[DFT (r2SCAN)] lead(II) sulfide (PbS) (#160): atomic volume = 31.9 Å3/atom [measured: PbS (Fm-3m): volume 26.15 Å³/atom (diffraction)]
[DFT (r2SCAN)] Ba2Ir2Ga2B (C2/m): lightness in the CIE L*a*b* color space = 70, CIE a* = -1, CIE 1976 b* coordinate = 0.00, C* value in CIELAB color space = 1
[PBEsol+U] CaCuO₂ (#65) (remark: without LO-TO splitting): highest-frequency Γ mode without LO–TO splitting = 574 cm^-1 [measured: CaCuO2 (infinite-layer, P4/mmm): highest zone-centre phonon 573 cm⁻¹ (film, 300 K, infrared reflectivity)]
[DFT (r2SCAN)] HfZrZn₁₇ (#160): worst-axis resistivity scaling figure of merit ρ0 × λ = 24.0 ×10⁻¹⁶ Ω m²
[EV93] Sc₂SiGeO₇ (#8): me* = 2.61 mₑ
[DFT (r2SCAN)] marcasite-type iron diphosphide: peak center of the strongest Raman line = 444 cm^-1, percentage share of the strongest Raman line in the spectrum's area = 73, Raman scattering efficiency of the most intense mode = 3400 ×10⁻⁹ per cm per sr, sum of the scattering efficiencies of all Raman lines = 4600 ×10⁻⁹ per cm per sr, directionally averaged high-frequency permittivity = 18.36
[DFT (r2SCAN)] melt-quenched amorphous In₀.₈₈Hf₀.₁₂O₁.₅₆ (remark: a learned potential made the glass): ε(0) = 17.4
[DFT (r2SCAN)] Rh₂ZnIn (#123), (110) biaxial strain, ε = -2%: frequency of the lowest Γ-point optical mode (negative values denote imaginary frequencies) = 126.3 cm^-1